formula  space group  system  method  result  lab value
BaZnCl₄  #88  -  r²SCAN+rVV10  net magnetic moment μ 0.00 μ_B/atom  -
K₃AuPb₄  #59  -  r²SCAN+rVV10  shear modulus μ 8 GPa; E 20 GPa  -
SnSe₂  #122  -  PBE+D3  E_form -0.28 eV atom⁻¹  SnSe2 (P-3m1): formation enthalpy = -124.7 kJ/mol (298 K)
SrCuSF  #129  -  r²SCAN+rVV10  atomic volume 16.5 Å3/atom  volume = 16.94 Å³/atom (diffraction)
Ca₂MgCd₃  #194  -  r²SCAN  calculated density 4.81 g/cc; decomposition energy ΔEd (compound minus competing phases) -7 meV/atom; electronic DOS g(EF) 0.47 per eV per atom  -
CaSc₂Te₄  #166  -  GGA-PBE  net magnetic moment μ 0.00 μ_B/atom  -
HfZrO4  Pc  (010) surface, 5.1 Å film  GGA-PBE  average distance from each atom to its closest neighbor 2.010 Å; z_max − z_min of the slab's atomic positions 4.237 Å; minimum interatomic distance 1.955 Å  -
K₃AcBr₆  #148  -  r²SCAN0  net magnetic moment μ 0.00 μ_B/atom  -
MnAs₂O₄  #135  -  PBEsol+DMFT at 600 K, paramagnetic  largest instantaneous local magnetic moment along one axis from DMFT 4.85 μB; largest long-time local moment (z component, paramagnetic DMFT) 4.8 μB; DMFT band gap in the paramagnetic phase 3.3 eV  -
hexagonal close-packed Ni  -  -  r²SCAN  atomic volume 10.6 Å3/atom  Ni (Fm-3m): volume = 10.94 Å³/atom (293 K, diffraction)
L10 FePt  -  -  GGA-PBEsol  lowest optical-branch frequency at the BZ center (negative for an imaginary mode) 166.8 cm^-1  -
NiBO₃  #148  -  r²SCAN+U  calculated density 4.67 g/cc  -